Simulation summary

| Formula | Space group | Case | Theory | Remark | Result | experiment |
|---|---|---|---|---|---|---|
| Pd3P2S8 | No. 164 | - | r²SCAN+rVV10 with HSE06 band edges | - | n-type pinning energy below the conduction band minimum 0.22 eV | - |
| AlInO2Cl2 | Pmm2 | - | DFT (LDA) | - | lowest Γ-point phonon frequency excluding acoustic modes (imaginary reported as negative) 70.86 cm^-1 | - |
| crystalline Mo3ZrN4 on amorphous Al2O3 with 2 O/nm² between them | - | - | r²SCAN with HSE06 band edges | a learned potential made the glass; doubtful | p-type barrier height 3.77 eV | - |
| CoPt2 | P-3m1 | - | DFT (r2SCAN) | - | CIE L* 87; CIELAB a* -2; CIELAB yellow-blue coordinate b* 5; colour coordinate C* (CIELAB) 5 | - |
| Ga4N2PAs | No. 8 | - | DFT-PBEsol | - | enthalpy of formation -0.2 eV per atom | - |
| BaSrMgPd | No. 160 | - | r²SCAN+rVV10 | - | convex hull distance ΔE_hull 77 meV per atom; cohesive energy 2.92 eV per atom; density ρ 3.90 g/cm³ | - |
| glassy Si0.82B0.18O0.24N1.11 | - | - | r²SCAN+rVV10 | a learned potential made the glass | harmonic vibrational heat capacity per unit mass at 500 K 0.994 J g⁻¹ K⁻¹; harmonic vibrational heat capacity per unit mass at 600 K 1.07 J g⁻¹ K⁻¹ | - |
| Ac2Zr2O7 | No. 227 | T/K = 300 | DFT (r2SCAN) | - | frequency at 50% cumulative lattice thermal conductivity 53 cm^-1; frequency at 90% cumulative lattice thermal conductivity 231 cm^-1 | - |
| Sr2ScNbO6 | P21/c | (010) surface, 11.4 Å film | r²SCAN+rVV10 | doubtful: it includes the strain energy of another functional's geometry | specific surface energy 1.5 J/m2 | - |
| ThRh2B2C | No. 139 | S substitutional on B, on 1 of 10 sublattice sites | r²SCAN+rVV10 | doubtful: it includes the strain energy of another functional's geometry | substitution energy E_sub 1.3 eV | - |
| Zr2TaNbGe2 | P-4m2 | - | DFT-PBEsol | - | ρ_0λ within the basal plane 15.49 10⁻¹⁶ Ω m²; out-of-plane (c-axis) ρλ product 30.57 10⁻¹⁶ Ω m²; Hill-averaged Poisson ratio 0.354 | - |
| tetragonal Mn2Sb | No. 129 | - | DFT (r2SCAN) | - | enthalpy of formation -0.2 eV per atom | formation enthalpy -7.8 kcal/mol, or -0.113 eV/atom (298 K) |
| ZnZrF6 | No. 148 | - | DFT (r2SCAN) | - | closest Zn–F contact distance 2.02 Å; closest Zr–F contact distance 2.02 Å | - |
| Na5WO4N | No. 36 | hole transport | r²SCAN + SOC | The holes are so heavy that they may hop rather than move in bands, which the calculation assumes | peak relaxation-time-normalized power factor at 300 K 6.6 ×10¹⁰ W/(m K² s); peak relaxation-time-normalized power factor at 600 K 8.4 ×10¹⁰ W/(m K² s); peak relaxation-time-normalized power factor at 900 K 9.4 ×10¹⁰ W/(m K² s) | - |
| C5H17N2NaO11P2 | No. 2 | - | r²SCAN+rVV10 | - | m_h* along a 4.0 m_e | - |
| Y2Cr4Ga3C3 | No. 15 | - | DFT (r2SCAN) | - | second-order elastic constant C44 90.6 GPa; second-order elastic constant C55 88.2 GPa; second-order elastic constant C66 108 GPa; second-order elastic constant C15 -0.3 GPa; second-order elastic constant C25 1.1 GPa; second-order elastic constant C35 -1.0 GPa | - |
| Pd3Ge2O5 | Cm | - | DFT (r2SCAN) | - | enthalpy of formation -1.2 eV per atom | - |
| HfNbSnC | No. 186 | - | DFT (r2SCAN) | - | average imaginary part of the interband relative permittivity (800–2500 nm) 30 | - |
| Ca4MgSi2N6 | Fddd | Si vacancy, in the growth that favours it most | r²SCAN with HSE06 band edges | - | ΔH_f (E_F = E_VBM + E_g/2) 3.98 eV | - |
| beta-Li3VO4 | - | - | r²SCAN shifted to the HSE06 gap | - | direct optical absorption onset E_onset at 1 μm⁻¹ 5.81 eV; computed optical absorption onset relative to E_g 0.07 eV; direct optical absorption onset E_onset at 10 μm⁻¹ 5.83 eV; direct optical absorption coefficient α at λ = 589 nm 0.00 per μm; ideal solar cell efficiency for a 0.5 μm thick absorber with direct absorption only 0.0 % | - |
| Ca3Ir4Ge4 | I-43m | - | DFT (r2SCAN) | - | bulk modulus B 132 GPa | - |
| La5Rh15B4 | No. 123 | - | DFT (r2SCAN) | - | magnetization 0.034 T; spin polarization of the density of states at the Fermi level -10 % | - |
| Hf3ZrBN3 | No. 221 | - | DFT (r2SCAN) | - | mean atomic volume 12 Å3/atom | - |
| BaZnF4 | No. 62 | - | DFT (r2SCAN) | - | electron polaron coupling constant α 4.47; E_b (electron polaron) 189 meV; polaron mass for electrons 1.6 m_e; ⟨ħω_LO⟩ 40 meV | - |
| Y4C3 | No. 220 | T/K = 600 | DFT (r2SCAN) | - | median heat-carrier MFP 2.1 nm; median group speed of heat-conducting phonon modes 2.3 km s⁻¹; median lifetime of the phonons responsible for heat conduction 0.95 ps | - |
| Ti6Rh2N | No. 14 | - | DFT (r2SCAN) | - | enthalpy of formation -0.8 eV per atom | - |
| Hf4CuAu | No. 123 | - | DFT (r2SCAN) | - | bulk modulus B 133 GPa | - |
| A-type Y2O3 | - | - | DFT (r2SCAN) | - | 1D u_rms(Y) at 298 K 0.071 Å; 1D u_rms(O) at 298 K 0.087 Å | - |
| SrRhPdSnSb | No. 129 | - | DFT (r2SCAN) | - | V_zz at the Pd nucleus -2.23 ×10²¹ V/m²; Pd quadrupolar asymmetry parameter η_Q 0.00; absolute value of the nuclear quadrupole coupling constant of palladium 35.6 MHz; highest Pd NQR frequency 10.7 MHz; V_zz at the Sn nucleus -14.8 ×10²¹ V/m²; Sn quadrupolar asymmetry parameter η_Q 0.00 | - |
| InSbTeO6 | No. 149 | - | DFT-PBEsol | without LO-TO splitting | top zone-centre optical mode 629 cm^-1 | - |
| MoOSeCl7 | P-1 | - | r²SCAN+U+rVV10 | - | closest Mo–O contact distance 1.65 Å; closest Se–Cl contact distance 2.17 Å; closest Mo–Cl contact distance 2.32 Å | - |
| w-BN | P63mc | -0.5% biaxial strain in the (11-20) plane | r²SCAN+D3(BJ) | - | mean atomic volume 6 Å3/atom | unstrained BN (F-43m): volume 5.91 Å³/atom (diffraction) |